Simulation summary

TiLi2KCl6 [P-1, No. 2]
functional: r2SCAN+U+rVV10
energy above hull: 10 meV/atom
density: 2.10 g/cm³

SnFeAg2S4 [Fmm2, No. 42]
functional: vdW-DF-C09
remark: doubtful: it includes the strain energy of another functional's geometry
energy of formation: -0.33 eV per atom
measured: SnFeAg2S4 (I-42m): formation enthalpy = -330.2 kJ/mol (298 K, solid-state EMF)

Ta5Ge3B(0001) surface [P6_3/mcm, No. 193]
functional: r2SCAN meta-GGA
surface energy: 2.16 J/m²

TlLaSe2 [R-3m]
functional: r2SCAN+rVV10
energy above hull: 0.0 meV/atom
cohesive energy: 4.64 eV/atom
density: 6.57 g/cm³
formation energy with spin-orbit coupling: -1.608 eV/atom

ScZrInGa [P4mm]
functional: r2SCAN meta-GGA
site moments (Sc): 0.34 μB
site moments (Zr): 0.06 μB

Li3HF2 [P3m1, No. 156]
functional: r2SCAN + spin-orbit coupling
valence spin splitting: 1 meV
conduction spin splitting: 0.00 meV

Ga2Cu2PtNi2 [C2/m, No. 12]
functional: r2SCAN meta-GGA
energy of formation: -0.28 eV per atom

PdNi3Si4 [P2_1/m, No. 11]
functional: r2SCAN meta-GGA
mean on site force constant (Ni): 160 N/m
mean on site force constant (Pd): 180 N/m
mean on site force constant (Si): 161 N/m

SnZn7Cu16Si8Te16S16 [P2, No. 3]
functional: r2SCANh
calculated band gap: 1.56 eV

baddeleyite-type scandium oxide fluoride
functional: r2SCAN meta-GGA
elastic constant (C46): -6.9 GPa

YCo9Si4 [I4/mcm]
functional: r2SCAN meta-GGA
plasma frequency: 2.43 eV
rms Fermi velocity: 3.05 ×10⁵ m/s
resistivity times mean free path: 28.3 ×10⁻¹⁶ Ω m²
lowest plasma frequency: 2.28 eV
highest plasma frequency: 2.71 eV
resistivity times mean free path along best axis: 23.3 ×10⁻¹⁶ Ω m²

Zr2ON2 [P1, No. 1], hydrogen interstitial (H_i)
functional: DD-RSH-CAM
transition level above valence band (+1/-1): 2.28 eV
transition level below conduction band (+1/-1): 0.66 eV